formula & space group & system & functional & remark & result & expt. \\
\hline
film of InSe(0001) (P-6m2) on cubic RbBr(100) & - & - & r2SCAN+rVV10 & - & work of separation 0.20 J/m2; minimum interfacial distance 3.72 Å; interfacial dipole energy 0.23 eV & - \\
barium bismuth rhodium oxide Ba$_2$BiRhO$_6$ & Fm-3m, cubic & - & r2SCAN & - & highest nuclear quadrupole resonance frequency of oxygen 1.90 MHz & - \\
PtCu$_2$Zn intermetallic & I-4m2, tetragonal & - & r2SCAN & metallic, and in good metals electrons carry most of the heat & Pugh's ratio B/G 3.12; longitudinal wave velocity 4.52 km/s; transverse wave speed c$_T$ 2.14 km/s; average acoustic velocity 2.41 km/s; Debye temperature T$_D$ 305 K; minimum lattice thermal conductivity κ$_{min}$ 0.89 W m-1 K-1 & - \\
CaOHCl & P6$_3$mc, hexagonal & point defect Li$_{Ca}$, at the allowed chemical potentials that minimize its formation energy & r2SCAN with HSE06 band edges & - & defect formation energy ΔH$_D$,q (q = +1, E$_F$ = E$_V$) 1.36 eV; defect formation energy ΔH$_D$,q (q = 0, E$_F$ = E$_V$) 2.71 eV; defect formation energy ΔH$_D$,q (q = -1, E$_F$ = E$_V$) 3.69 eV & - \\
ZnSi64 & P-43m & - & r2SCAN & - & modulus of rigidity (G) 58.6 GPa; Young's modulus of elasticity 146 GPa; negative ratio of transverse to axial strain 0.24; mass density 2.38 g cm⁻³; bulk modulus of elasticity 94.6 GPa; universal anisotropy index A^U 0.24 & - \\
SnGe$_2$O$_6$ & C2/c, monoclinic & - & r2SCAN & - & elastic modulus c$_{44}$ 41.8 GPa; elastic modulus c$_{55}$ 48.0 GPa; elastic modulus c$_{66}$ 65.7 GPa; elastic modulus c$_{15}$ 0.5 GPa; elastic modulus c$_{25}$ -3.0 GPa; elastic modulus c$_{35}$ -3.6 GPa & - \\
lithium lead plutonium oxide LiPbPuO$_5$ & C2/c, monoclinic & - & r2SCAN shifted to the HSE06 gap & - & threshold energy for direct absorption of 1 per micrometer 2.88 eV; calculated onset–gap separation (E$_{onset}$ − E$_{gap}$) 0.05 eV; threshold energy for direct absorption of 10 per micrometer 3.25 eV; optical absorption coefficient for vertical transitions at a wavelength of 589 nm 0.00 per μm; ideal PCE at 0.5 μm absorber thickness (direct transitions only) 5.9 % & - \\
lanthanum cobalt germanide La$_2$CoGe$_2$ & C2/m, monoclinic & neutral point defect Co$_{Ge}$ (9-fold site), 30-atom cell, μ$_i$ = μ$_i$(pure element) & BEEF-vdW & doubtful: it includes the strain energy of another functional's geometry & ΔE$_f$ 1.85 eV & - \\
Gd$_2$H$_4$Te & R-3m, rhombohedral & - & HSE06 & - & calculated band gap 1.96 eV & - \\
hafnon (HfSiO$_4$) & - & (Al$_{Si}$ + F$_{O}$) complex & PBE0 & - & (+/0) donor level above the valence band 0.58 eV & - \\
CaRb$_2$Cl$_2$I$_2$ & I4/mmm, tetragonal & - & PBEsol & - & E$_{form}$ -2.02 eV atom⁻¹ & - \\
In$_2$TeS$_4$ & I4/m, tetragonal & - & r2SCAN+rVV10 & - & conduction-band effective mass parallel to the ab plane 0.33 m_0; effective electron mass in the c direction 0.31 m_0 & - \\
OsBr$_6$Cl$_2$ & P2$_1$/c, monoclinic & - & r2SCAN+rVV10 & - & net spin moment 0.00 μ_B/atom & - \\
cubic Laves phase Co$_2$Y & - & - & r2SCAN & - & real part ε$_1$ of the complex permittivity for 633 nm light -0.08; imaginary dielectric function ε$_2$(633 nm) 24 & - \\
ZnV2O6 & Pbcn & - & r2SCAN & - & E$_{form}$ -2.32 eV atom⁻¹ & - \\
ScW$_2$Mo$_3$ intermetallic & P4/mmm, tetragonal & - & r2SCAN & - & bare Drude plasma energy 5.30 eV; minimum Drude plasma frequency over polarization directions 3.71 eV; lowest plasmon energy 10.89 eV; quasi-static Q$_{LSPR}$ (−ε$_1$/ε$_2$) at 633 nm 0.10; absorptance averaged over the solar spectrum in the opaque limit 35 %; light transmittance τ$_v$ of a 10 nm layer 15 % & - \\
silver beryllium tin selenide Ag$_2$BeSnSe$_4$ & I-4, tetragonal & point defect Li$_{Be}$ & r2SCAN+rVV10 with HSE06 band edges & - & (0/-) acceptor level above the valence band 0.06 eV; (0/-) acceptor level below the conduction band 1.37 eV & - \\
ScSeS & P-1, triclinic & temp. 600 K & r2SCAN & - & intragranular κ$_{lat}$ along the a axis (grain size 100 nm) 1.3 W m-1 K-1; single-grain lattice thermal conductivity κ$_l$ (b axis, 100 nm grain) 1.4 W m-1 K-1; c-axis lattice thermal conductivity of a single 100 nm grain 1.1 W m-1 K-1 & - \\
film of tetragonal YSi$_2$(103) on orthorhombic AlGaN$_2$(100) [wurtzite (11-20)] & - & - & r2SCAN+rVV10 & - & minimum interfacial distance 1.78 Å; interfacial dipole energy 0.21 eV & - \\
Mo$_4$Nd$_2$TlLiO$_{16}$ & C2/c, monoclinic & - & r2SCAN & - & volume per atom 14.1 Å³ per atom & volume 14.03 Å³/atom (diffraction) \\
PbO-Bi$_2$O$_3$-Al$_2$O$_3$-SiO$_2$ glass (molar ratio 22.8:5.8:13:58.5) & - & - & r2SCAN+rVV10 & a learned potential made the glass & Cahill-Pohl lower limit to the thermal conductivity at 300 K 0.75 W m-1 K-1; high-temperature k$_{min}$ from the Cahill model 0.81 W m-1 K-1; v$_L$ 4.09 km/s; v$_T$ 2.34 km/s & - \\
MnRhPtAl & F-43m & - & WC & - & density of electronic states g(E) within roughly 0.2 eV on either side of the Fermi level 0.513 states/eV per atom; mean carrier speed at the Fermi energy 4.380 10⁵ m/s; spin polarization near the Fermi level -15.62 %; maximum site-projected spin moment 3.695 μ_B & - \\
tetragonal CuGaSe$_2$(110)/tetragonal ZnSiAs$_2$(110) interface & - & - & r2SCAN+rVV10 & not checked against measurements & VBO (CuGaSe$_2$ relative to ZnSiAs$_2$) 0.09 eV; CBO (CuGaSe$_2$ relative to ZnSiAs$_2$) -0.67 eV & - \\
thorium thallium gold selenide ThTlAuSe$_3$ & Cmcm, orthorhombic & - & PBEsol & - & volume per atom 26.7 Å³ per atom & - \\
scandium zirconium nitride Sc$_3$ZrN$_3$ & Cm, monoclinic & spin-orbit: if heavy & r2SCAN with the coupling to phonons & - & r2SCAN electronic specific heat coefficient γ, including any spin-orbit correction 7.07 mJ/(mol K²) & - \\
AlBN2 & P3m1 & - & GLLB-SC & - & calculated smallest valence-to-conduction band gap at the same k-point 7.217 eV & - \\
BaMnPO$_4$ClF & P2$_1$/c, monoclinic & - & r2SCAN+U shifted to the HSE06 gap & - & calculated onset–gap separation (E$_{onset}$ − E$_{gap}$) 0.46 eV; threshold energy for direct absorption of 10 per micrometer 3.55 eV; optical absorption coefficient for vertical transitions at a wavelength of 589 nm 0.00 per μm; ideal PCE at 0.5 μm absorber thickness (direct transitions only) 4.2 % & - \\
magnesium manganese chloride MgMn$_3$Cl$_8$ & R-3m, rhombohedral & - & r2SCAN+U+rVV10 & - & modulus of rigidity (G) 13.1 GPa; Young's modulus of elasticity 33.3 GPa; negative ratio of transverse to axial strain 0.27; mass density 2.88 g cm⁻³; bulk modulus of elasticity 20.8 GPa; universal anisotropy index A^U 2.9 & - \\
Mn$_2$GeTe$_2$F$_2$ & P-4m2, tetragonal & - & r2SCAN & - & conduction-band effective mass parallel to the ab plane 0.83 m_0; effective electron mass in the c direction 2.7 m_0 & - \\
cesium vanadium chloride Cs$_3$V$_2$Cl$_9$ & P6$_3$/mmc, hexagonal & - & r2SCAN+U+rVV10 & - & energy offset ΔE to the next same-spin valence band 0.03 eV & - \\
alpha-PbO2-type SnO2 & Pbcn & at 300 K & r2SCAN & - & median MFP of heat-carrying phonons 94 nm; median v$_g$ (heat carriers) 3.3 km/s; median τ of heat-carrying phonons 26 ps & - \\
zirconium tantalum molybdenum silicide ZrTa$_2$MoSi$_2$ & Cm, monoclinic & - & r2SCAN & - & density of electronic states g(E) within roughly 0.2 eV on either side of the Fermi level 0.561 states/eV per atom; polarization-averaged intraband plasma energy 2.888 eV; (ρλ)_avg over directions 21.80 10⁻¹⁶ Ω m² & - \\